With r2SCAN meta-GGA, we obtain for intermetallic LaY$_{3}$Ni$_{4}$ [Cm, No. 8] an E$_{f}$ of -0.3 eV per atom. With r2SCAN meta-GGA, we obtain for Tb2FeSi2 [C2/m] a Curie-Weiss temperature Θ$_{CW}$ (4f moments not included) of -356 K. With r2SCAN meta-GGA, we obtain for intermetallic Ag$_{2}$Au$_{3}$Sn$_{2}$ [P$\bar{1}$, No. 2] a resistivity–mean free path product along the worst axis of 16.4 ×10⁻¹⁶ Ω m². Calculations on Ba1 Se4 Si1 Sr1 [P2$_{1}$/m, No. 11] with r2SCAN+rVV10 yield a shear modulus G of 16.1 GPa, a modulus of elasticity of 41.9 GPa, a Poisson's ratio ν of 0.30, a theoretical density of 4.67 g/cm³, a B of 34.5 GPa and an elastic anisotropy (universal index) of 2.5. With r2SCAN meta-GGA, we obtain for Mn$_{6}$Co$_{5}$Ge (manganese cobalt germanide) [P3m1, No. 156] a calculated bandgap energy of 0.0 eV. With GGA-PBEsol, we obtain for Al$_{5}$S$_{6}$ (aluminum sulfide) [C2/m, No. 12] a volume per atom of 17 A^3/atom. Calculations on intermetallic La$_{3}$Co$_{3}$Bi [P2$_{1}$/m, No. 11] with r2SCAN meta-GGA yield a density of states at the Fermi level with spin-orbit coupling of 0.65 per eV per atom. With r2SCAN meta-GGA, we obtain for intermetallic Sc$_{3}$Rh$_{2}$PdGa$_{3}$ [P$\bar{6}$2m, No. 189] a resistivity–mean free path product along the worst axis of 15.8 ×10⁻¹⁶ Ω m². Calculations on amorphous In62Zn20Sn18 oxide with r2SCAN with HSE06's shift (remark: a learned potential made the glass) yield a n(633 nm) of 2.140. Calculations on intermetallic LuCuAl$_{4}$ [I4/mmm, No. 139] with r2SCAN meta-GGA yield a volume per atom of 16 A^3/atom. Calculations on Br2 Cl4 Rb2 Zr1 [I4/mmm, No. 139] with HSE06 hybrid DFT yield a calculated smallest direct gap of 4.321 eV. In the lab, Br2 Cl4 Rb2 Zr1 (alloy, Fm-3m) shows an optical gap of 3.78 eV (optical band gap). Calculations on TiWMo2Si8 [P4/mmm] with GGA-PBEsol yield a bulk resistivity at room temperature of 21 micro-ohm cm. Calculations on holes in YInF$_{6}$ (yttrium indium fluoride) [Fm$\bar{3}$m, No. 225] with r2SCAN+SOC yield a Seebeck coefficient at 600 K and a carrier concentration of 1e+18 cm⁻³ of 882 μV/K, a Seebeck coefficient at 600 K and a carrier concentration of 1e+19 cm⁻³ of 683 μV/K, a Seebeck coefficient at 600 K and a carrier concentration of 1e+20 cm⁻³ of 485 μV/K and a Seebeck coefficient at 600 K and a carrier concentration of 1e+21 cm⁻³ of 286 μV/K. Calculations on Bi1 Fe2 O8 Sb1 [Immm, No. 71] with r2SCAN+rVV10 (remark: not the ground state) yield a magnetization M of 0.8 μ_B/atom. With r2SCAN meta-GGA, we obtain for Fe2Co3 [I4/mmm] a slope of ln(magnetic moment) vs. ln(volume) of 0.40 and a B of 202 GPa. Calculations on Ca2 Cu1 F2 O2 [I4/mmm, No. 139] (600 K) with r2SCAN meta-GGA yield a median mean free path of heat carriers of 4.2 nm, a median speed of heat-carrying phonons of 3.9 km/s and a median phonon scattering time for heat-carrying modes of 1.1 ps. Calculations on TlAl$_{2}$As$_{3}$ (thallium aluminum arsenide) [Cc, No. 9] (wavelength: 630, thickness: 600, diameter: 10, bias: 0.5, gap: HSE06, bands: semilocal) with AMSET (on r2SCAN's bands) yield a μ$_{n}$ (photodiode) of 1657.7 cm2/V·s and a hole mobility in the photodiode of 98.6 cm2/V·s. With r2SCAN meta-GGA, we obtain for Cl1 F3 Sn2 [P2$_{1}$3, No. 198] a highest infrared-active longitudinal optical mode frequency of 461 1/cm. With r2SCAN meta-GGA, we obtain for Ba$_{2}$YInO$_{5}$ (barium yttrium indium oxide) [Cmc2$_{1}$, No. 36] a specific heat at constant volume at 298 K of 0.346 J g⁻¹ K⁻¹. With rVV10, we obtain for Pb$_{2}$SnBr$_{6}$ (lead tin bromide) [R$\bar{3}$m, No. 166] (under 1 GPa) a lowest ω$_{opt}$(Γ) (< 0 if imaginary) of 20.45 1/cm. With r2SCAN+U, we obtain for Cu1 O9 Se3 [Cc, No. 9] a number of electrons in occupied 3d states per Cu atom of 9.1, a Cu 3d-band center vs. VBM (occupied states) of -3.04 eV, a number of electrons in occupied 4p states per Se atom of 1.7, a Se 4p-band center vs. VBM (occupied states) of -5.07 eV, a number of electrons in occupied 2p states per O atom of 4.8 and an O 2p-band center vs. VBM (occupied states) of -2.55 eV. With r2SCAN+rVV10, we obtain for Fm-3m Rh(100) on P-6m2 NbN(10-10), fit 3 a work of separation of 3.32 J/m2, a shortest film–substrate distance of 2.05 Å and a ΔΦ (Rh relative to NbN) of -0.406 eV. Calculations on NpSnBr$_{6}$ (neptunium tin bromide) [C2/m, No. 12] with r2SCAN+rVV10 yield a minimum Np–Br interatomic distance of 2.75 Å and a minimum Sn–Br interatomic distance of 2.93 Å. With r2SCAN+rVV10, we obtain for BaMgSnAs$_{2}$ (barium magnesium tin arsenide) [Cmc2$_{1}$, No. 36] an energy separation ΔE to the next valence band of 0.00 eV.